First-principles data

triclinic TlHg2AlCl4 (space group P1, no. 1); r²SCAN with spin–orbit coupling; SOC-induced valence-band spin splitting 0.00 meV; coefficient α of the SOC-induced valence-band spin splitting 0.09 eV Å; conduction-electron spin splitting 180 meV
non-crystalline Zr0.9Ge0.05Hf0.05Ox; r²SCAN+rVV10 (remark: a learned potential made the glass); harmonic vibrational heat capacity per unit mass at 500 K 0.528 J/g·K; harmonic vibrational heat capacity per unit mass at 600 K 0.545 J/g·K
tetragonal MgCdS2 (space group P-4m2, no. 115), hole-type charge carriers; r²SCAN with spin–orbit coupling; (S²σ/τ)_max at room temperature subject to abs(S) ≥ 100 μV/K 18 ×10¹⁰ W/(m K² s)
orthorhombic Sc2ZrRh3Ge3 (space group Amm2, no. 38); r2SCAN; plasma frequency 3.76 eV; root-mean-square Fermi velocity 4.28 ×10⁵ m/s; ρ·λ 16.0 ×10⁻¹⁶ Ω m²; lowest Drude plasma frequency 1.76 eV; maximum plasma energy ħω_p 5.91 eV; best-axis ρλ 6.94 ×10⁻¹⁶ Ω m²
cubic BaMoO4 (space group Ia-3d, no. 230); r²SCAN+U+rVV10; volume 18.9 Å3/atom; vs experiment: BaMoO4 (I41/a): volume 16.67 Å³/atom (298 K, diffraction)
rhombohedral In2Al5P3As4 (space group R3m, no. 160); SevenNet-0 (machine-learned potential); G_Hill 27.11 GPa; Hill-averaged Young's modulus 71.36 GPa; elastic tensor component C11 111.7 GPa; elastic tensor component C12 47.94 GPa; elastic tensor component C13 39.39 GPa; elastic tensor component C33 106.7 GPa
monoclinic SrSi(PO4)2 (space group C2/m, no. 12); r2SCAN; C46 -12.9 GPa
monoclinic Sm2MnTiO6 (space group P2_1/c, no. 14); r2SCAN; volume 12.1 Å3/atom; vs experiment: volume 12.14 Å³/atom (diffraction)
orthorhombic ScVO3 (space group Ibca, no. 73); HSE06; computed electronic band gap 2.51 eV
rhombohedral Zr2WRe3(11-26) surface (space group R-3, no. 148); r2SCAN; work function 3.99 eV
Pt3CuAs8 (space group R-3); r2SCAN; average atomic basin volume of platinum from Bader analysis 19.4 Å3; average atomic basin volume of copper from Bader analysis 12.6 Å3; average atomic basin volume of arsenic from Bader analysis 18.2 Å3
orthorhombic InSbS3 (space group Pnma, no. 62), In_{Sb}; r²SCAN+rVV10 with HSE06 band edges; number of singly occupied orbitals in the +2 charge state 0.00; number of singly occupied orbitals in the 0 charge state 0.00; number of singly occupied orbitals in the -1 charge state 1; number of singly occupied orbitals in the -2 charge state 0.00
monoclinic ZrSe3 (space group P2_1/m, no. 11), N_{Se}, 2e site (0.61, 0.25, 0.83); r²SCAN+rVV10 with HSE06 band edges; (0/1−) level relative to the valence band maximum 0.40 eV; (0/1−) level's depth below the conduction band minimum 0.64 eV
monoclinic VF4 (space group P2_1/c, no. 14), at T = 300 K; r²SCAN+U+rVV10; cubic-to-harmonic force ratio in percent at classical thermal displacements 18; percentage of the inverse lifetime of heat-carrying phonons due to four-phonon collisions 27; 100 × κ_C/(κ_P + κ_C) 18
Cu2ZnGeSe4(001) (I-42m)/WSe2(0001) (P6_3/mmc) junction; r²SCAN+rVV10; work of separation W_sep 0.350 J m⁻²; shortest distance across the interface 2.52 Å; interface dipole potential 0.444 eV
Nb3Ge deposited on β-Ga2O3(001); r2SCAN; interface energy per unit area -0.85 J m⁻²